| formula | symmetry | case | theory | result | lab value |
|---|---|---|---|---|---|
| rutile-type IrO2 | - | P = 12 GPa | GGA-PBEsol | lowest optical phonon at the zone centre (negative if imaginary) 142.8 cm⁻¹; mean linear thermal expansion coefficient at 300 K 1.636 10⁻⁶/K; mean Grüneisen parameter at 300 K 0.619; heat capacity at constant pressure at 300 K 50.94 J/(mol K); entropy at 298.15 K 48.09 J/(mol K) | IrO2 (P42/mnm) at ambient pressure: linear thermal expansion coefficient 1.7 10⁻⁶/K (along c, 300 K), heat capacity 57.32 J/(mol K) (298 K); IrO2 (tetragonal, P42/mnm) at ambient pressure: standard entropy 51 J/(mol K) (298 K) |
| hexagonal NiSb | - | - | GGA-PBEsol | entropy at 298.15 K 70.40 J/(mol K) | standard entropy 78.3 J/(mol K) (γ, 298 K) |
| B1 PbS | - | - | LDA | mean linear thermal expansion coefficient at 300 K 16.44 10⁻⁶/K; mean Grüneisen parameter at 300 K 2.010; heat capacity at constant pressure at 300 K 49.60 J/(mol K); entropy at 298.15 K 86.66 J/(mol K) | linear thermal expansion coefficient 20.3 10⁻⁶/K (cubic), Grüneisen parameter 1.94 (298 K, from measured expansion, compressibility, heat capacity), heat capacity 49.5 J/(mol K) (298 K), standard entropy 91.3 J/(mol K) (cubic, 298 K) |
| B1 KBr | - | - | GGA-PBEsol | mean linear thermal expansion coefficient at 300 K 40.05 10⁻⁶/K; mean Grüneisen parameter at 300 K 1.613; heat capacity at constant pressure at 300 K 51.90 J/(mol K); entropy at 298.15 K 96.36 J/(mol K) | linear thermal expansion coefficient 43 10⁻⁶/K (293 to 333 K), Grüneisen parameter 1.45 (298 K, thermodynamic Grüneisen parameter), heat capacity 52.3 J/(mol K) (298 K), standard entropy 95.9 J/(mol K) (cubic, 298 K) |
| Nb2Fe2SbAs | P-4m2 | - | GGA-PBEsol | mean linear thermal expansion coefficient at 300 K 6.577 10⁻⁶/K; mean Grüneisen parameter at 300 K 1.627; heat capacity at constant pressure at 300 K 137.28 J/(mol K); entropy at 298.15 K 159.66 J/(mol K) | - |
| Cs2KSb | F-43m | element: K | r²SCAN, harmonic, at constant volume | harmonic heat capacity at 298 K by r2SCAN 98.8 J/(mol K) | - |
| LiIr2Sb | Fm-3m | element: Sb | PBEsol, harmonic | ratio of the lowest phonon gap's upper edge to its lower (1 if there is no gap) by PBEsol 1.38; zero-point energy by PBEsol 38.2 meV per atom; vibrational entropy at 298 K by PBEsol 126.0 J/(mol K); harmonic heat capacity at 298 K by PBEsol 90.0 J/(mol K); mean frequency of Sb's vibrations by PBEsol 176 cm⁻¹; root-mean-square displacement of Sb along one axis at 298 K by PBEsol 0.063 Å | - |
| Sr2HgF6 | P-62m | - | r²SCAN, harmonic, at constant volume | harmonic heat capacity at 298 K by r2SCAN 204.3 J/(mol K) | - |
| SrCd2As2 | C2/m | - | GGA-PBEsol | mean linear thermal expansion coefficient at 300 K 14.52 10⁻⁶/K; mean Grüneisen parameter at 300 K 1.435; heat capacity at constant pressure at 300 K 123.25 J/(mol K); entropy at 298.15 K 209.80 J/(mol K) | - |
| CdHgS2 | R3m | - | PET-OMAD-S (machine-learned potential) | lowest optical phonon at the zone centre (negative if imaginary) 29.83 cm⁻¹; mean linear thermal expansion coefficient at 300 K 3.902 10⁻⁶/K; mean Grüneisen parameter at 300 K 0.450; heat capacity at constant pressure at 300 K 93.52 J/(mol K); entropy at 298.15 K 160.80 J/(mol K) | - |
| Hf5Ge3C | P6_3/mcm | - | PBEsol, quasi-harmonic to first order, at constant pressure, with the electrons' part, if any | heat capacity at constant pressure at 300 K by PBEsol 210.6 J/(mol K) | - |
| Be4SeS3 | P-43m | - | PET-OMAD-S (machine-learned potential) | mean linear thermal expansion coefficient at 300 K 6.203 10⁻⁶/K; mean Grüneisen parameter at 300 K 0.784; heat capacity at constant pressure at 300 K 149.44 J/(mol K); entropy at 298.15 K 136.08 J/(mol K) | - |
| Ba3BiN | P6_3/mmc | - | PBEsol, quasi-harmonic to first order, at constant pressure, with the electrons' part, if any | heat capacity at constant pressure at 300 K by PBEsol 122.0 J/(mol K) | - |
| K4Br3Cl | Pm-3m | - | PET-OMAD-S (machine-learned potential) | mean linear thermal expansion coefficient at 300 K 42.38 10⁻⁶/K; mean Grüneisen parameter at 300 K 1.682; heat capacity at constant pressure at 300 K 208.64 J/(mol K); entropy at 298.15 K 380.24 J/(mol K) | - |
| GeSi7 | R3m | - | PET-OMAD-S (machine-learned potential) | entropy at 298.15 K 171.04 J/(mol K) | - |
| Zr5AlSn3 | P6_3/mcm | - | PBEsol, quasi-harmonic to first order, at constant pressure, with the electrons' part, if any | heat capacity at constant pressure at 300 K by PBEsol 218.7 J/(mol K) | - |
| ThBC | C2/m | - | PET-MAD, harmonic, on a structure that the potential relaxed and DFT didn't | ratio of the lowest phonon gap's upper edge to its lower (1 if there is no gap) by a learned potential 1.79; zero-point energy by a learned potential 73.4 meV per atom; vibrational entropy at 298 K by a learned potential 65.1 J/(mol K) | - |
| SrPtAs | P6_3/mmc | - | PBEsol with the coupling to phonons | Sommerfeld coefficient γ 8.91 mJ/(mol K²) | Sommerfeld coefficient 7.32 mJ/(mol K²) |
| Ti3AlC | Pm-3m | - | GGA-PBEsol | lowest optical phonon at the zone centre (negative if imaginary) 226.3 cm⁻¹; mean linear thermal expansion coefficient at 300 K 6.141 10⁻⁶/K; mean Grüneisen parameter at 300 K 1.243; heat capacity at constant pressure at 300 K 103.90 J/(mol K); entropy at 298.15 K 107.90 J/(mol K) | - |
| Ni3CdZn2 | P4/mmm | - | a learned potential, harmonic, at constant volume, on a structure that the potential relaxed and DFT didn't | harmonic heat capacity at 298 K by a learned potential 141.0 J/(mol K) | - |
| ScAlN2 | R3m | - | GGA-PBEsol | lowest optical phonon at the zone centre (negative if imaginary) 161.7 cm⁻¹; mean linear thermal expansion coefficient at 300 K 3.665 10⁻⁶/K; thermal expansion coefficient across the c axis at 300 K 4.432 10⁻⁶/K; thermal expansion coefficient along the c axis at 300 K 2.130 10⁻⁶/K; mean Grüneisen parameter at 300 K 0.784; heat capacity at constant pressure at 300 K 69.36 J/(mol K) | - |
| zinc-blende ZnTe | - | - | LDA | mean linear thermal expansion coefficient at 300 K 7.073 10⁻⁶/K; mean Grüneisen parameter at 300 K 0.826; heat capacity at constant pressure at 300 K 48.12 J/(mol K); entropy at 298.15 K 79.82 J/(mol K) | linear thermal expansion coefficient 8 10⁻⁶/K (300 K), Grüneisen parameter 0.07 (zincblende, low-temperature limit, from thermal expansion), heat capacity 51 J/(mol K) (cubic, 300 K), standard entropy 82.12 J/(mol K) (298 K, from fit to measured heat capacities, calorimetry) |
| ZnHgSe2 | P-4m2 | - | PET-OMAD-S (machine-learned potential) | mean linear thermal expansion coefficient at 300 K 5.495 10⁻⁶/K; mean Grüneisen parameter at 300 K 0.588; heat capacity at constant pressure at 300 K 96.28 J/(mol K); entropy at 298.15 K 172.40 J/(mol K) | - |
| gamma-VH2 | Fm-3m | - | GGA-PBEsol | lowest optical phonon at the zone centre (negative if imaginary) 1210 cm⁻¹; mean linear thermal expansion coefficient at 300 K 4.882 10⁻⁶/K; mean Grüneisen parameter at 300 K 1.124; heat capacity at constant pressure at 300 K 27.171 J/(mol K); entropy at 298.15 K 26.853 J/(mol K) | - |
| Cu2HgSnS4 | I-42m | element: Cu | r²SCAN, harmonic | ratio of the lowest phonon gap's upper edge to its lower (1 if there is no gap) by r2SCAN 1.54; zero-point energy by r2SCAN 33.1 meV per atom; vibrational entropy at 298 K by r2SCAN 284.8 J/(mol K); mean frequency of Cu's vibrations by r2SCAN 109 cm⁻¹; mean force constant of Cu by r2SCAN 55 N/m; root-mean-square displacement of Cu along one axis at 0 K by r2SCAN 0.055 Å | - |
| ilmenite-type MgSiO3 | - | - | PET-OMAD-S (machine-learned potential) | lowest optical phonon at the zone centre (negative if imaginary) 278.1 cm⁻¹; mean linear thermal expansion coefficient at 300 K 6.787 10⁻⁶/K; thermal expansion coefficient across the c axis at 300 K 6.201 10⁻⁶/K; thermal expansion coefficient along the c axis at 300 K 7.959 10⁻⁶/K; mean Grüneisen parameter at 300 K 1.311; heat capacity at constant pressure at 300 K 81.00 J/(mol K) | linear thermal expansion coefficient 8.13 10⁻⁶/K (298 to 876 K, X-ray cell volumes), linear thermal expansion coefficient 10 10⁻⁶/K (ilmenite, along c, 298 to 876 K), heat capacity 77 J/(mol K) (300 K, smoothed fit to three published calorimetric data sets); MgSiO3 (orthorhombic): Grüneisen parameter 0.926 (298 K, from measured expansion, bulk modulus and heat capacity) |
| wurtzite MgTe | P63mc | - | PET-OMAD-S (machine-learned potential) | lowest optical phonon at the zone centre (negative if imaginary) 35.44 cm⁻¹; mean linear thermal expansion coefficient at 300 K 1.058 10⁻⁶/K; thermal expansion coefficient across the c axis at 300 K 0.928 10⁻⁶/K; thermal expansion coefficient along the c axis at 300 K 1.317 10⁻⁶/K; mean Grüneisen parameter at 300 K 0.098; heat capacity at constant pressure at 300 K 47.00 J/(mol K) | - |
| BaBe2N2 | I4/mcm | - | PBEsol, harmonic, at constant volume | harmonic heat capacity at 298 K by PBEsol 80.5 J/(mol K) | - |
| SrCuAs | P6_3/mmc | - | r²SCAN, harmonic | vibrational entropy at 298 K by r2SCAN 113.7 J/(mol K); lowest phonon among the waves that double the cell (negative if imaginary) by r2SCAN 49 cm⁻¹; highest phonon at Γ without the LO shift by r2SCAN 198 cm⁻¹; mean phonon frequency by r2SCAN 133 cm⁻¹; zero-point energy by r2SCAN 24.7 meV per atom; most imaginary phonon (negative, or 0 if there is none) by r2SCAN 0 cm⁻¹ | - |
| LaPO4 | I4_1/amd | - | GGA-PBEsol | lowest optical phonon at the zone centre (negative if imaginary) 103.1 cm⁻¹; mean linear thermal expansion coefficient at 300 K 4.318 10⁻⁶/K; thermal expansion coefficient across the c axis at 300 K 4.001 10⁻⁶/K; thermal expansion coefficient along the c axis at 300 K 4.952 10⁻⁶/K; mean Grüneisen parameter at 300 K 0.729; heat capacity at constant pressure at 300 K 103.62 J/(mol K) | LaPO4 (P21/c): heat capacity 101.3 J/(mol K) (298 K, calorimetry); LaPO4 (monazite, P21/c): linear thermal expansion coefficient 10.5 10⁻⁶/K |
| Pd2CuGa | I4/mmm | - | a learned potential, harmonic, on a structure that the potential relaxed and DFT didn't | ratio of the lowest phonon gap's upper edge to its lower (1 if there is no gap) by a learned potential 1; zero-point energy by a learned potential 28.6 meV per atom; vibrational entropy at 298 K by a learned potential 139.2 J/(mol K) | - |
| rutile GeO2 | P4_2/mnm | - | GGA-PBEsol | lowest optical phonon at the zone centre (negative if imaginary) 150.8 cm⁻¹; mean linear thermal expansion coefficient at 300 K 5.478 10⁻⁶/K; thermal expansion coefficient across the c axis at 300 K 6.907 10⁻⁶/K; thermal expansion coefficient along the c axis at 300 K 2.621 10⁻⁶/K; mean Grüneisen parameter at 300 K 1.199; heat capacity at constant pressure at 300 K 52.35 J/(mol K) | linear thermal expansion coefficient 4.51 10⁻⁶/K (tetragonal, 300 K, directional average), linear thermal expansion coefficient 7.01 10⁻⁶/K (tetragonal, in the basal plane, 300 K), linear thermal expansion coefficient 1.61 10⁻⁶/K (tetragonal, along c, 300 K), Grüneisen parameter 1.166 (rutile, 293 K, thermal, from Hill average bulk modulus, ultrasonic pulse), heat capacity 11.976 cal/(mol K) (tetragonal, 298 K) |